DFT results

We ran r²SCAN+rVV10 on TaWSe4 (P-6m2) and found that its shear elastic modulus is 28.6 GPa, its modulus of elasticity is 71.7 GPa, its Poisson ratio is 0.26, its mass per unit volume is 8.76 g/cm^3, its inverse volume compressibility is 35.2 GPa and its elastic anisotropy (universal index) is 6.5. In experiments on W0.50Ta0.50Se2 (alloy, CdCl2 type, R-3m), the density is 8.999 g/cm³ (powder, X-ray density).
We ran r2SCAN on cubic HoPdBi (F4̄3m, no. 216) and found that its DOS at the Fermi level is 0.006 per eV per atom.
We ran r2SCAN on tetragonal Ta₅Ga₃ (I4/mcm, no. 140) and found that its Ta 5d orbital occupancy per atom is 4.0, its centre of gravity of the occupied Ta 5d states with respect to the Fermi energy is -2.14 eV, its Ga 4s orbital occupancy per atom is 1.0, its centre of gravity of the occupied Ga 4s states with respect to the Fermi energy is -7.34 eV, its Ga 4p orbital occupancy per atom is 2.4 and its centre of gravity of the occupied Ga 4p states with respect to the Fermi energy is -3.16 eV.
We ran r2SCAN on orthorhombic YPdGe (Imm2, no. 44) and found that its shear elastic modulus is 52 GPa and its modulus of elasticity is 133 GPa.
We ran r²SCAN and r²SCAN+rVV10 on orthorhombic ordered Ga₀.₂Al₀.₈Sb (Imm2, no. 44) (remark: signs depend on the cell's orientation) and found that its r13 (electronic contribution) is -3.07 pm/V, its r51 (electronic contribution) is -3.09 pm/V, its r42 (electronic contribution) is 2.95 pm/V, its r23 (electronic contribution) is 2.96 pm/V and its r33 (electronic contribution) is -0.08 pm/V.
When rhombohedral AlGeTe₂ (R3̄m, no. 166) is calculated with vdW-DF, the computed energy band gap is 0.00 eV.
We ran r2SCAN on tetragonal CoSi₃P₄ (I4̄2m, no. 121) and found that its largest atomic magnetic moment is 0.85 Bohr magnetons, its spontaneous magnetization is 0.08 T, its magnitude of the spin polarization at the Fermi level is 98 % and its FM stabilisation energy against the most favourable competing order is 27 meV per magnetic atom.
When an O-site vacancy in triclinic Ag₆Mo₁₀O₃₃ (P1̄, no. 2) (Wyckoff site 2i, x = 0.11, y = 0.67, z = 0.02) is calculated with DD-RSH-CAM (remark: further charges may be stable), the (2+/0) CTL above the VBM is 2.91 eV and the (2+/0) CTL below the CBM is 1.34 eV.
We ran HISS on Ca2Cu3 (P-3m1) (remark: without LO-TO splitting) and found that its top zone-centre optical mode is 216 cm-1.
We ran r2SCAN on hexagonal Zr₃Co₂Au₃ (P6̄2m, no. 189) and found that its volume scaling exponent of the magnetic moment is 3.41 and its inverse volume compressibility is 147 GPa.
We ran r2SCAN on hexagonal cesium graphite (CsC₈) (P6/mmm, no. 191) and found that its absorption cross section per unit volume of a small sphere in water from 400 to 700 nm is 25 μm²/μm³ and its absorption cross section per unit volume of a small sphere in water from 700 to 1350 nm is 16 μm²/μm³.
When a neutral Al-site vacancy in hexagonal Al₅C₃N (P6₃mc, no. 186) (Wyckoff 2b, x = 1/3, y = 2/3, z = 0.3, under aluminum-rich conditions) is calculated with r2SCAN, the unrelaxed E_form is 6.35 eV.
When monoclinic Ta₃Mo₃C (P2₁/m, no. 11) is calculated with r2SCAN, the magnetic moment per atom is 0.00 μB per atom.
When holes in Al3O3(PO4) (R3m) is calculated with HSE06 with spin–orbit coupling, the thermopower S with 1e+18 carriers/cm³ at 300 K is 731 uV/K, the thermopower S with 1e+19 carriers/cm³ at 300 K is 533 uV/K, the thermopower S with 1e+20 carriers/cm³ at 300 K is 336 uV/K and the thermopower S with 1e+21 carriers/cm³ at 300 K is 153 uV/K.
We ran PBEsol on rhombohedral ordered Mg₀.₅Zn₀.₅Se (R3m, no. 160) and found that its softest optical mode frequency at q = 0 (negative if unstable) is 50.30 cm-1, its mean electronic dielectric constant ε_∞ is 6.006 and its isotropically averaged refractive index n(λ → ∞) is 2.451.
When ZnWGaOx glass (Zn:W:Ga = 69:17:14) is calculated with r²SCAN+rVV10 (remark: a learned potential made the glass; this method failed its lab check; its conductivities tend to be low), the κ_AF(300 K) is 0.641 W/(m K) and the thermal diffusivity α at 300 K is 0.254 mm²/s.
When tetragonal Ca₂RhN₂ (I4/mmm, no. 139) is calculated with r2SCAN, the mass per unit volume is 4.43 g/cm^3.
When triclinic C₁₄H₁₂N₂O₅ (P1̄, no. 2) is calculated with r²SCAN+rVV10, the ΔE_hull is 266 meV atom⁻¹, the energy of cohesion is 5.11 eV atom⁻¹ and the mass per unit volume is 1.56 g/cm^3.
We ran r²SCAN+rVV10 shifted to the HSE06 gap on trigonal Zr₃BrCl₇ (P3m1, no. 156) and found that its long-wavelength refractive index is 2.26, its ion-clamped dielectric constant is 5.12, its real refractive index (589 nm) is 2.49, its Δn (long-wavelength limit) is 0.396, its optical anisotropy Δn (589 nm) is 0.454 and its direct absorption edge (α = 1 μm⁻¹) is 1.64 eV.
We ran GFN1-xTB (tight binding) on trigonal ordered W₀.₅Mo₀.₅S₁.₅Se₀.₅ (P3m1, no. 156) (+3.6% [0001] uniaxial strain) (remark: doubtful: it relaxed to a cell whose proportions differ from the given one's by over 8%; without LO-TO splitting) and found that its top zone-centre optical mode is 419 cm-1.
We ran HSE06 on monoclinic Y₆SiS₅ (C2/m, no. 12) and found that its computed energy band gap is 0.00 eV.
When monoclinic SrAl₂TiO₆ (C2/c, no. 15) is calculated with r2SCAN, the Al quadrupolar coupling magnitude is 2.15 MHz, the highest nuclear quadrupole resonance frequency of aluminum is 0.577 MHz, the titanium electric field gradient (V_zz) is -7.49 ×10²¹ V/m², the EFG asymmetry parameter η at the Ti site is 0.67, the Ti quadrupolar coupling magnitude is 44.7 MHz and the highest nuclear quadrupole resonance frequency of titanium is 9.13 MHz.
When rhombohedral ordered Ba₀.₅Sr₀.₅Te (R3m, no. 160) (with the lattice vectors of BaCaTe₂) is calculated with HSE06, the computed energy band gap is 2.28 eV.
We ran r2SCAN on orthorhombic NpSi (Cmcm, no. 63) and found that its average volume per atom is 22.5 Å3/atom. In the lab, it shows a volume of 21.04 Å³/atom (diffraction).
We ran MS-PBEl on orthorhombic TiCu₄Al (Cmmm, no. 65) and found that its formation energy is -0.25 eV atom⁻¹.
We ran HSE06 on a pair made of F substituting for O and Ge substituting for Al in alpha-aluminum oxide (R3̄c, no. 167) and found that its complex binding energy (F_{O}⁺ + Ge_{Al}⁺ ⇌ (F_{O}-Ge_{Al})²⁺, energy released on pairing) is -0.63 eV and its complex binding energy (F_{O}⁺ + Ge_{Al}⁻ ⇌ (F_{O}-Ge_{Al})⁰, energy released on pairing) is 1.37 eV.
We ran GW (G₀W₀@r²SCAN) on monoclinic Sr₂ScNbO₆ (C2/m, no. 12) and found that its computed energy band gap is 5.04 eV.
We ran HSE06 on monoclinic BaAs₂ (C2/c, no. 15) and found that its average volume per atom is 28.6 Å3/atom. As measured, BaAs2 (Pc) has a volume of 28.99 Å³/atom (diffraction).
We ran HSE06 on a pair made of C substituting for N and Li substituting for Ga in α-gallium(III) nitride (remark: C_N–Li_Ga can rearrange into a lower defect) and found that its metastable (2+/+) CTL above the VBM is 1.28 eV, its metastable (2+/+) CTL below the CBM is 1.92 eV, its metastable (+/0) CTL above the VBM is 1.96 eV, its metastable (+/0) CTL below the CBM is 1.24 eV, its metastable (0/-) CTL above the VBM is 1.04 eV and its metastable (0/-) CTL below the CBM is 2.16 eV.
We ran HSE06@PBE on a two-dimensional (2D) nanosheet of monoclinic ordered In₀.₅Ga₀.₅S₀.₅Se₀.₅ (Cm, no. 8) (3-layer) and found that its computed energy band gap is 2.13 eV.
When orthorhombic Ho₃Rh₃Ga₈ (Immm, no. 71) is calculated with r2SCAN, the average interband ε₂ between 800 and 2500 nm is 35.
We ran r2SCAN on tetragonal Ta₅CrRu₄ (P4/mmm, no. 123) and found that its formation energy is -0.33 eV atom⁻¹.